compound & symmetry & case & functional & remark & result & observed \\
\hline
NiRh2Zn & I-4m2 & - & r2SCAN meta-GGA & - & real part of the dielectric function at 633 nm -9.3; imaginary part of the dielectric function at 633 nm 37 & - \\
Ba2GeSb4S10 & P42/mbc & Te on Sb's site, site 8h at 0.13 0.41 0, in the growth that favours it most & r2SCAN+rVV10 with HSE06 band edges & further charges may be stable & midgap formation energy 0.35 eV & - \\
AgIn5O8 & F-43m & at 600 K & r2SCAN meta-GGA & - & phonon thermal conductivity 1.3 W m⁻¹ K⁻¹; isotopically pure lattice thermal conductivity 1.3 W m⁻¹ K⁻¹; κ$_{ph}$ with boundary scattering for 100 nm grains 1.2 W m⁻¹ K⁻¹; phononic thermal diffusivity 0.45 mm²/s; isochoric heat capacity per unit volume 2.83 MJ/(m³ K); anharmonic phonon linewidth as a percentage of phonon frequency (weighted by heat capacity) 5.9 & - \\
europium tin phosphide (EuSnP) & P4/nmm, tetragonal & - & r2SCAN+rVV10 & - & d ln μ/d ln V of the magnetic moment μ 0.04; bulk modulus under hydrostatic loading 53.7 GPa & - \\
Sr2YAlTe5 & Cmc21 & Zr on Y's site & r2SCAN+rVV10 with HSE06 band edges & further charges may be stable & zero-phonon line energy E$_{ZPL}$ for capture of a hole by the defect with charge 0 1.17 eV; relaxation energy for hole capture in charge state 0 0.22 eV; mean phonon energy of the q → q + 1 hole-capture transition with q = 0 18 meV; lower bound to the Huang-Rhys S factor for hole capture at a centre in charge state 0 12.5; classical hole capture barrier from the configuration coordinate diagram (initial charge 0) 1.00 eV; luminescence band maximum for radiative capture of a hole by the defect with charge 0 0.94 eV & - \\
Rb$_{2}$ScTe$_{3}$O$_{12}$ & R$\bar{3}$m, rhombohedral & - & HSE06 hybrid DFT & - & magnitude of the largest O magnetic moment within atomic spheres 0.12 Bohr magnetons & - \\
barium gallium oxide (Ba$_{6}$Ga$_{5}$O) & R$\bar{3}$c, rhombohedral & - & r2SCAN meta-GGA & without LO-TO splitting & highest-frequency Γ mode without LO–TO splitting 220 cm^-1 & - \\
intermetallic TiIr$_{2}$Pd & P4/mmm, tetragonal & - & r2SCAN meta-GGA & - & worst-axis ρ$_{0λ}$ 12.8 ×10⁻¹⁶ Ω m² & - \\
lanthanum nickel germanide (LaNiGe$_{3}$) & I4mm, tetragonal & - & r2SCAN meta-GGA & - & optical reflectivity R at 450 nm 54 %; optical reflectivity R at 550 nm 59 %; optical reflectivity R at 633 nm 60 %; optical reflectivity R at 650 nm 61 % & - \\
Ti2MoSn & P4/mmm & - & r2SCAN meta-GGA & - & average imaginary part of the interband relative permittivity (800–2500 nm) 30 & - \\
AgCu3Se3 & R-3 & - & r2SCAN meta-GGA & - & cell volume per atom 19 Å³/atom & - \\
delafossite AgScO$_{2}$ & - & - & r2SCANh & - & calculated minimum direct energy gap 4.01 eV; calculated energy gap including spin-orbit interaction 3.30 eV; ρ 5.58 g/cm3; energy relative to competing phases -32 meV/atom & optical gap = 3.8 eV (powder, diffuse reflectance) \\
intermetallic Sc$_{2}$ZrRu & Imm2, orthorhombic & - & r2SCAN meta-GGA & - & elastic stiffness constant C$_{11}$ 190 GPa; elastic stiffness constant C$_{12}$ 42.0 GPa; elastic stiffness constant C$_{13}$ 69.6 GPa; elastic stiffness constant C$_{22}$ 154 GPa; elastic stiffness constant C$_{23}$ 55.0 GPa; elastic stiffness constant C$_{33}$ 159 GPa & - \\
Hf2Te & C2/m & (100) surface, 7.5 Å film & HSE06 hybrid DFT & - & density of states within about 0.2 eV of the Fermi energy 0.504 states/eV per atom & - \\
lead cadmium sulfide (Pb$_{3}$CdS$_{4}$) & P$\bar{4}$3m, cubic & - & r2SCAN meta-GGA & - & optical absorption threshold at 10 per micron 2.313 eV; reflectance at 589 nm 26.48 %; optical constant n at 589 nm 3.090; extinction coefficient k at 589 nm 0.291; optical constant n at 193 nm 1.222; extinction coefficient k at 193 nm 1.792 & - \\
manganese silver aluminum sulfide (Mn$_{2}$Ag$_{2}$AlS$_{6}$) & - & (010) thin film, ~10 Å thick, indexed on the ordered crystal's axes, outermost S replaced by Se & DFT (PBEsol) & - & IP 5.4 eV & - \\
Ta$_{3}$SBr$_{4}$Cl$_{3}$ & P3m1, trigonal & - & r2SCAN+rVV10 & - & convex hull distance ΔE$_{hull}$ 0.0 meV/atom; crystal binding energy relative to isolated atoms 4.76 eV/atom; ρ 6.35 g/cm3; DFT+SOC formation energy -1.299 eV/atom & - \\
potassium holmium bismuth selenide (K$_{3}$HoBi$_{2}$Se$_{6}$) & C2/m, monoclinic & - & r2SCAN+rVV10 & - & mean atoms-in-molecules (AIM) basin volume for K 21.4 Å^3; mean atoms-in-molecules (AIM) basin volume for Ho 16.4 Å^3; mean atoms-in-molecules (AIM) basin volume for Bi 23.7 Å^3; mean atoms-in-molecules (AIM) basin volume for Se 37.4 Å^3 & - \\
Zr$_{2}$TiNi$_{3}$PdAs$_{4}$ & Pm, monoclinic & - & r2SCAN meta-GGA & - & Zr 4d PDOS per atom integrated over occupied states 3.2; DOS-weighted average of E − E$_{F}$ over occupied Zr 4d states -3.05 eV; Ti 3d PDOS per atom integrated over occupied states 3.0; DOS-weighted average of E − E$_{F}$ over occupied Ti 3d states -2.25 eV; Ni 3d PDOS per atom integrated over occupied states 8.9; DOS-weighted average of E − E$_{F}$ over occupied Ni 3d states -2.17 eV & - \\
rubidium chromium uranium oxide (RbCrUO$_{6}$) & P2$_{1}$/c, monoclinic & - & Boltzmann equation in r2SCAN+U & - & wave-like tunneling fraction of the lattice thermal conductivity at room temperature from the Boltzmann transport equation with r2SCAN+U 36.80 %; mean phonon Γ/ω at room temperature (r2SCAN+U BTE) 3.98 % & - \\
Ca3Cu4Sn4 & C2/m & - & r2SCAN meta-GGA & - & DOS at the Fermi level 0.45 per eV per atom & - \\
intermetallic Sc$_{8}$Au$_{6}$InGa & C2/m, monoclinic & - & PET-OMAD-S (machine-learned potential) & - & wavenumber of the lowest-lying optical phonon at the Brillouin zone centre (negative if imaginary) 26.61 cm^-1 & - \\
Cu2ZnSiTe3S & Cm & F on S's site, in the growth that favours it most & r2SCAN with HSE06 band edges & - & midgap formation energy 1.83 eV & - \\
cesium lead bismuth telluride (CsPbBiTe$_{3}$) & P2$_{1}$/m, monoclinic & - & r2SCAN+rVV10 & - & principal component of the electric field gradient at the bismuth site -10.8 ×10²¹ V/m²; η$_{Q}$(Bi) 0.29; size of the Bi NMR quadrupolar coupling C$_{Q}$ 110 MHz; highest pure quadrupole resonance frequency of bismuth 18.3 MHz & - \\
strontium nickel germanide (SrNiGe$_{2}$) & R$\bar{3}$m, rhombohedral & - & r2SCAN meta-GGA & - & optical reflectivity R at 450 nm 36 %; optical reflectivity R at 550 nm 41 %; optical reflectivity R at 633 nm 44 %; optical reflectivity R at 650 nm 44 % & - \\
Ag2InBSe4 & I-4 & - & r2SCAN + SOC & The undoped crystal's own electrons and holes change the coefficient by 10 μV/K or more up to 10¹⁸ per cm³ at 900 K, and the second set's often at heavier doping and lower temperature too. Those values hang on the gap, and on giving electrons and holes the same relaxation time. r2SCAN usually makes a gap too narrow. HSE06 gives these bands a gap of 1.51 eV & thermoelectric power of the undoped crystal parallel to the a axis at 600 K -528 μV/K; thermoelectric power of the undoped crystal parallel to the a axis at 900 K -344 μV/K; thermopower S (undoped, c direction, 600 K) -677 μV/K; thermopower S (undoped, c direction, 900 K) -452 μV/K & - \\
intermetallic CoNi & Pmmn, orthorhombic & - & r2SCAN meta-GGA & - & cell volume per atom 11 Å³/atom & - \\
Rb$_{2}$SnTe$_{3}$O$_{12}$ & R$\bar{3}$m, rhombohedral & - & r2SCAN meta-GGA & - & DOS effective mass m$_{d}$* of the conduction band 0.31 m0; effective density of states for electrons at room temperature 4.4e+18 cm^-3; energy separation to the next conduction band 4.14 eV; effective mass of a hole (m*$_{h}$) 3.5 m0; hole DOS effective mass 9.7 m0; valence-band effective DOS at room temperature 7.6e+20 cm^-3 & - \\
iridium boride (IrB) & P4/nmm, tetragonal & - & r2SCAN meta-GGA & - & formation energy -0.2 eV/atom & - \\
Mg5In6Al & Immm & neutral Al-on-Mg antisite (site 3 of 3), 36-atom cell, from the pure elements & DFT-LDA & doubtful: it includes the strain energy of another functional's geometry & formation enthalpy 0.6 eV & - \\
AlGaS$_{2}$Se & Cmc2$_{1}$, orthorhombic & -0.8% isotropic strain within the (010) plane & r2SCAN+D3(BJ) & - & hole effective mass (harmonic mean over directions) 0.907 m0; energy difference ΔE with respect to the unstrained lattice 1.543 meV/atom; mean in-plane normal stress in the tension-positive convention -1.443 GPa & - \\
Ga8SbP7 & F-43m & - & r2SCAN meta-GGA & - & cell volume per atom 21 Å³/atom & - \\